Calculated properties

Within DFT-r2SCAN, ZrTi4Zn (P4/mmm) is found to have a total magnetic moment per atom of 0.00 μ_B/atom.

In2CrF6 (C2/m) was studied in r²SCAN+U+rVV10, where its formation energy from the elements equals -2.56 eV per atom.

Within DFT-r2SCAN, Ba3In4Sn4 (Immm) is found to have an indium electric field gradient (V_zz) of -4.27 ×10²¹ V/m², an asymmetry parameter η of the In EFG tensor of 0.25, a magnitude of the In quadrupole coupling constant of 79.6 MHz and a frequency of the uppermost In NQR line of 13.2 MHz.

Within r²SCAN+rVV10, TlHgAuS2 (P2/c) is found to have a mean Bader effective charge Q_B of Tl of 0.64 e, a mean Bader effective charge Q_B of Hg of 0.55 e, a mean Bader effective charge Q_B of Au of 0.02 e and a mean Bader effective charge Q_B of S of -0.60 e.

BaZr2O5 (C2/m) was studied in DFT-r2SCAN (remark: without LO-TO splitting), where its highest optical phonon frequency at Γ equals 779 cm^-1.

the TiC(100)/Li3Sb(100) interface was studied in r²SCAN+rVV10 (remark: this method failed a lab check: work of separation), where its interfacial work of separation equals 0.980 J/m2.

Within rSCAN, PtTe (R3m) is found to have a near-Fermi-level density of states (DOS, window half-width ≈ 0.2 eV) of 0.434 states/eV per atom.

ScMnCu4Ga2 (P4/mmm) was studied in DFT-r2SCAN, where its scandium electric field gradient (V_zz) equals -0.71 ×10²¹ V/m², its asymmetry parameter η of the Sc EFG tensor equals 0.00, its magnitude of the Sc quadrupole coupling constant equals 3.79 MHz, its frequency of the uppermost Sc NQR line equals 0.811 MHz, its manganese electric field gradient (V_zz) equals 1.10 ×10²¹ V/m² and its asymmetry parameter η of the Mn EFG tensor equals 0.00.

Within DFT-HSE06, BeZn3Te4 (I-42m) is found to have a theoretical widest DOS gap near the Fermi level E_F of 2.739 eV and a theoretical HOMO-LUMO gap of 2.739 eV.

Cu2ZnI4 (I-42m) was studied in DFT-r2SCAN, where its static dielectric constant equals 6.6.

Y4RuPt3 (P4/mmm) was studied in DFT-r2SCAN, where its lightness in the CIE L*a*b* color space equals 78, its a* (CIELAB colour) equals 1, its CIELAB yellow-blue coordinate b* equals 14 and its C* equals 14.

Ta2V3Al (R-3m) was studied in DFT-r2SCAN, where its ρλ product along the least favorable axis equals 11.0 ×10⁻¹⁶ Ω m².

Within DFT-r2SCAN, Cs5RbF6 (C2/m) is found to have a convex hull distance ΔE_hull of 4 meV/atom, a cohesive energy E_c of 3.64 eV per atom and a mass density of 4.54 g cm⁻³.

Within DFT-r2SCAN, YPdAl11 (C2/m) is found to have an Y 4d projected DOS at the Fermi level (states/eV per Y atom) of 0.74, a Pd 4d projected DOS at the Fermi level (states/eV per Pd atom) of 0.21 and an Al 3p projected DOS at the Fermi level (states/eV per Al atom) of 0.25.

Within r²SCAN+rVV10, RbLaPuBr6 (P-31c) is found to have a total magnetic moment per atom of 0.67 μ_B/atom.

Within r²SCAN with HSE06 band edges, Li on Mg's site in KMgP3O9 (P-6c2) (remark: further charges may be stable) is found to have a spectral width of the emission at T = 300 K (e⁻ capture, initial q = 0) of 0.88 eV.

Experimentally, GaS (P63/mmc) has a volume of 21.57 Å³/atom (diffraction). β-GaS (P63/mmc) was studied in DFT-r2SCAN, where its volume per atom equals 22.6 Å3/atom.

Within DFT-PBEsol, the (010) Mg2CdTe3 surface (Cc) (13.7 Å thick) is found to have an E_vac − E_CBM of 3.71 eV.

Vac_Mn^× in orthorhombic MnAl6 (Mn-rich limit) was studied in DFT-r2SCAN, where its unrelaxed E_form equals 2.11 eV and its change in total magnetic moment equals 1.4 Bohr magnetons.

YZrP2 (P4/mmm) was studied in DFT-r2SCAN, where its ρλ product along the least favorable axis equals 16.2 ×10⁻¹⁶ Ω m².

Within DFT-r2SCAN, Zr2Cu2Ga (Immm) is found to have a Zr 4d orbital occupancy per atom of 3.1, an occupied Zr 4d band centre relative to E_F of -1.77 eV, a Cu 3d orbital occupancy per atom of 9.6, an occupied Cu 3d band centre relative to E_F of -3.66 eV, a Ga 4s orbital occupancy per atom of 1.2 and an occupied Ga 4s band centre relative to E_F of -6.97 eV.

Within r²SCAN + spin-orbit coupling, MnAsO4 (Cmmm) is found to have a magnetocrystalline anisotropy constant of 1.80 MJ/m³ and a MAE of 0.68 meV per magnetic atom.

Within DFT-r2SCAN, Cu2MnHfS4 (I-42m) is found to have a Cu-projected mean phonon frequency of 107 cm^-1, a Mn-projected mean phonon frequency of 158 cm^-1, a Hf-projected mean phonon frequency of 119 cm^-1 and a S-projected mean phonon frequency of 264 cm^-1.

Mobile electrons in La3PtGa5O14 (P321) was studied in r²SCAN + spin-orbit coupling (remark: The electrons are so heavy that they may hop rather than move in bands, which the calculation assumes), where its maximum S²σ/τ at 300 K equals 6.9 ×10¹⁰ W/(m K² s), its maximum S²σ/τ at 600 K equals 11 ×10¹⁰ W/(m K² s) and its maximum S²σ/τ at 900 K equals 12 ×10¹⁰ W/(m K² s).

Within DFT-r2SCAN, TiV4Al (Cmmm) is found to have a total magnetic moment per atom of 0.00 μ_B/atom.

Within DFT-r2SCAN, Sc2Pd8As (P4/mmm) is found to have an interband contribution to ε_2 at 0.5 eV of 24, an interband contribution to ε_2 at 0.75 eV of 15, an interband contribution to ε_2 at 1 eV of 16, an interband contribution to ε_2 at 1.25 eV of 33, an interband contribution to ε_2 at 1.5 eV of 31 and an interband contribution to ε_2 at 2 eV of 33.

La2Cu2Al (Immm) was studied in DFT-r2SCAN, where its reflectivity at 450 nm equals 56 %, its reflectivity at 550 nm equals 63 %, its reflectivity at 633 nm equals 63 % and its reflectivity at 650 nm equals 62 %.

In vacancy in BiInS3 (Pnma) was studied in DFT-HSE06 (remark: further charges may be stable), where its transition level (3+/+) above E_v equals 0.77 eV, its transition level (3+/+) below E_c equals 1.40 eV, its transition level (+/3−) above E_v equals 1.42 eV and its transition level (+/3−) below E_c equals 0.76 eV.

ScZn2Ge2 (Cmcm) was studied in DFT-r2SCAN, where its ρλ product along the least favorable axis equals 23.3 ×10⁻¹⁶ Ω m².

CsSnFBr2 (P21/m) was studied in DFT-PBEsol, where its conduction-band effective mass equals 0.48 m₀.

Within DFT-r2SCAN, SrCuCmS3 (Cmcm) is found to have an average Bader volume of Sr of 19.0 Å³, an average Bader volume of Cu of 13.4 Å³, an average Bader volume of Cm of 18.8 Å³ and an average Bader volume of S of 28.0 Å³.

Within DFT-HSE06, ScZrP2 (R-3m) is found to have a volume per atom of 18.3 Å3/atom.